Simulation summary

| Compound | Symmetry | System | Functional | Remark | Result |
|---|---|---|---|---|---|
| BaSi/Si (100) Schottky contact | - | - | DFT-r2SCAN | - | interface energy 0.48 J/m² |
| Li2O2 | #189 | conduction electrons | r²SCAN + SOC | - | Seebeck coefficient at 600 K (doping 1e+18 per cm³) -768 μV/K; Seebeck coefficient at 600 K (doping 1e+19 per cm³) -569 μV/K; Seebeck coefficient at 600 K (doping 1e+20 per cm³) -373 μV/K; Seebeck coefficient at 600 K (doping 1e+21 per cm³) -190 μV/K |
| Sr3Mg2Cu2Sb4 | #164 | conduction electrons | r²SCAN + SOC | The undoped crystal's own electrons and holes change the coefficient by 10 μV/K or more up to 10¹⁹ per cm³ at 600 K and up to 10²⁰ at 900 K, and the second set's often at heavier doping and lower temperature too. Those values, of which some even have their sign reversed, hang on the gap, and on giving electrons and holes the same relaxation time. r2SCAN usually makes a gap too narrow. HSE06 gives these bands a gap of 0.60 eV | Seebeck coefficient at 600 K (doping 1e+18 per cm³) -25 μV/K; Seebeck coefficient at 600 K (doping 1e+19 per cm³) -393 μV/K; Seebeck coefficient at 600 K (doping 1e+20 per cm³) -247 μV/K; Seebeck coefficient at 600 K (doping 1e+21 per cm³) -102 μV/K |
| Ca2AgAu2 | #71 | - | DFT-r2SCAN | - | colour CIELAB (L*) 84; colour CIELAB (a*) 1; colour CIELAB (b*) 9; colour CIELAB (C*) 9 |
| CaY2GaN | P4/mmm | - | DFT-r2SCAN | - | elastic constant (C11) 184 GPa; elastic constant (C12) 47.6 GPa; elastic constant (C13) 30.8 GPa; elastic constant (C33) 162 GPa; elastic constant (C44) 62.7 GPa; elastic constant (C66) 77.0 GPa |
| Ca3MgHfSi3O12 | #206 | - | an estimate of Ce³⁺'s light (r²SCAN+U ΔSCF and a learned potential's force constants) | - | estimated Stokes shift of Ce³⁺ 0.32 eV; estimated width of each of Ce³⁺'s two emission bands at 300 K 240 meV |
| HgZn2S3 | #43 | V_Hg | r²SCAN with HSE06 band edges | - | emission width at 300 K (electron capture at charge -1) 0.33 eV |
| InGaAs (In fraction 0.375)–InGaP (In fraction 0.625) heterointerface, coherently strained to (001)-oriented In0.375Ga0.625As | - | - | HSE06 + SOC | - | electron barrier from the first layer into the second 0.391 eV; hole barrier from the first layer into the second 0.368 eV; theoretical first layer's gap 0.743 eV; theoretical second layer's gap 1.50 eV |